First-principles data

Task: estimate the rev-vdW-DF2 result for niobium iron antimonide half-Heusler.
Answer: polycrystalline shear modulus G 81.6 GPa, effective isotropic Young modulus Y 211 GPa, aggregate Poisson's ratio 0.295, elastic stiffness coefficient c11 320 GPa, elastic stiffness coefficient c12 97.6 GPa and elastic stiffness coefficient c13 97.6 GPa

Q: What does r²SCAN0 give for beryllium orthosilicate [R-3]?
A: The polycrystalline shear modulus G is 109 GPa, the effective isotropic Young modulus Y is 276 GPa, the aggregate Poisson's ratio is 0.270, the elastic stiffness coefficient c11 is 350 GPa, the elastic stiffness coefficient c12 is 148 GPa and the elastic stiffness coefficient c13 is 95.4 GPa.
Measurements on it find a shear modulus of 98.9 GPa (isotropic average of measured elastic constants), a C11 of 341.9 GPa, a C12 of 148 GPa and a C13 of 136 GPa.

Task: estimate the revPBE result for Zr2InC MAX phase [P63/mmc].
Answer: polycrystalline shear modulus G 81.0 GPa, effective isotropic Young modulus Y 196 GPa, aggregate Poisson's ratio 0.212, elastic stiffness coefficient c11 243 GPa, elastic stiffness coefficient c12 59.2 GPa and elastic stiffness coefficient c13 53.6 GPa

Task: estimate the rVV10 result for hcp zinc metal [P6_3/mmc].
Answer: polycrystalline shear modulus G 31.8 GPa, effective isotropic Young modulus Y 79.8 GPa, aggregate Poisson's ratio 0.256, elastic stiffness coefficient c11 169 GPa and elastic stiffness coefficient c12 47.6 GPa
In the lab, it shows a shear modulus of 37.3 GPa (hcp), a Young's modulus of 96.5 GPa (hcp), a Poisson's ratio of 0.24 (polycrystalline average), a C11 of 161 GPa (hcp) and a C12 of 34.2 GPa (single crystal, 298 K, adiabatic).

Task: estimate the r²SCAN0 result for rhombohedral elemental bismuth.
Answer: polycrystalline shear modulus G 15.9 GPa, effective isotropic Young modulus Y 40.0 GPa, aggregate Poisson's ratio 0.259, elastic stiffness coefficient c11 79.7 GPa, elastic stiffness coefficient c12 23.7 GPa and elastic stiffness coefficient c13 19.2 GPa
Experimentally, it has a shear modulus of 12 GPa (cast), a Young's modulus of 32 GPa (rhombohedral), a Poisson's ratio of 0.33 (α-As type), a C11 of 63.4 GPa (α-As type), a C12 of 24.7 GPa (trigonal, single crystal, 293 K, ultrasonic) and a C13 of 24.7 GPa (single crystal, ultrasonic pulse echo).

Task: estimate the r²SCAN result for clinopyroxene LiCrGe2O6 [P2_1/c].
Answer: polycrystalline shear modulus G 64.2 GPa, effective isotropic Young modulus Y 161 GPa, aggregate Poisson's ratio 0.257, elastic stiffness coefficient c11 204 GPa, elastic stiffness coefficient c12 85.5 GPa and elastic stiffness coefficient c13 69.8 GPa